Computed values

We ran PBEsol on CrB-type calcium monosilicide (Cmcm) and found that its volume is 23.1 A^3/atom. In the lab, it shows a volume of 24.22 Å³/atom (diffraction).
We ran MEAM (force field) on wurtzite AlN (P63mc) (at 5 GPa) and found that its volume is 10.2 A^3/atom. When AlN (P63mc) at ambient pressure is measured, the volume is 10.43 Å³/atom (diffraction).